| formula | symmetry | system | method | volume [Å³ per atom] | measured |
|---|---|---|---|---|---|
| LaI2 | I4/mmm | - | r2SCAN+rVV10 | 36.1 | volume 35.81 Å³/atom (diffraction) |
| Sr₂CdBiSb (strontium cadmium bismuth antimonide) | Cmc2₁, #36 | - | r2SCAN+rVV10 | 33.9 | - |
| NiRuSb₆ (nickel ruthenium antimonide) | C2/m, #12 | - | DFT-r2SCAN | 24.6 | - |
| ordered Ba₀.₅Sr₀.₅Zn₂ | Immm, #71 | - | DFT-r2SCAN | 26.6 | - |
| CdHg₂Se₃ (cadmium mercury selenide) | Cmc2₁, #36 | - | PET-OMAD-S+D3(BJ) (machine-learned potential) | 27.6 | - |
| Mg₃Zn₄ intermetallic | P6₃/m, #176 | - | DFT-r2SCAN | 16.9 | - |
| HgBe₄S₅ (mercury beryllium sulfide) | I-4m2, #119 | uniaxial strain ε = -1% along [110] | DFT-PBEsol | 15.9 | - |
| ZrW₂N₄ (zirconium tungsten nitride) | Cc, #9 | - | DFT-r2SCAN | 11.5 | - |
| YMo6Se8 | R-3 | - | DFT-r2SCAN | 20.6 | - |
| CsK₂ScP₂O₈ | P-3m1, #164 | uniaxial strain ε = -2.4% along [11-20] | DFT-PBEsol | 14.5 | unstrained CsK2ScP2O8 (P-3m1): volume 14.72 Å³/atom (293 K, diffraction) |
| Tl₃Bi₂InS₆ (thallium bismuth indium sulfide) | C2/m, #12 | - | r2SCAN+rVV10 | 25.8 | - |
| LiMgTiNbO6 | R3 | - | r2SCANh | 10.5 | - |
| Ti3VC2P2 | P-3m1 | +3.6% uniaxial strain along [0001] | DFT-HSE06 | 12.1 | - |
| AlSnTaO₆ (aluminum tin tantalum oxide) | P-42₁m, #113 | - | r2SCAN+rVV10 | 10.8 | - |
| AlB₂P₂Sb | P3m1, #156 | - | DFT-HSE06 | 16.7 | - |
| MoTc₆Ge (molybdenum technetium germanide) | P-6m2, #187 | - | DFT-r2SCAN | 14.4 | - |
| theta-Al₂O₃ | - | at 3 gigapascals | DFT-r2SCAN | 9.2 | Al2O3 (C2/m) at ambient pressure: volume 9.37 Å³/atom (diffraction) |
| Ca₂PdCuN (calcium palladium copper nitride) | P4/mmm, #123 | - | DFT-r2SCAN | 17.8 | - |
| ordered In₀.₅Ga₀.₅Se₀.₇₅Te₀.₂₅ | Cm, #8 | (100)-plane biaxial strain: +2% | DFT (LDA) | 27.9 | - |
| Ba₂AuO₂F | R-3m, #166 | - | DFT-r2SCAN | 22.2 | - |
| ordered MgHfAs₀.₅P₁.₅ | Pm, #6 | at 6 gigapascals | DFT-HSE06 | 18.1 | - |
| Mg₂Si (magnesium silicide) | Fm-3m, #225 | - | DFT-PBEsol | 21.1 | volume 21.22 Å³/atom (diffraction) |
| Y₆C₃TeS₂ | C2/m, #12 | - | DFT-r2SCAN | 20.2 | - |
| CeMgCl6 | C2/m | - | r2SCAN+rVV10 | 26.4 | - |
| GdBiOSe₂ | P4/nmm, #129 | - | r2SCAN+rVV10 | 23.6 | - |
| Cs₅H₄Br | C2/m, #12 | - | PET-OMat-S (machine-learned potential) | 37.4 | - |
| MnRuIr₆ intermetallic | P-6m2, #187 | - | DFT-r2SCAN | 14.0 | - |
| Er₂Cu(SeO₄)₂(TeO₃)₂ | P-1, #2 | - | r2SCAN+U | 13.7 | - |
| LaAgOSe | P4/nmm, #129 | - | DFT-r2SCAN | 20.0 | - |
| TiPt₂ intermetallic | Immm, #71 | - | DFT-r2SCAN | 15.2 | - |
| Ag₈Al₂Sn intermetallic | C2/m, #12 | - | DFT-r2SCAN | 17.4 | - |
| LaHfNbO₆ (lanthanum hafnium niobium oxide) | P-31c, #163 | (0001)-plane biaxial strain: -1% | DFT-r2SCAN | 14.2 | - |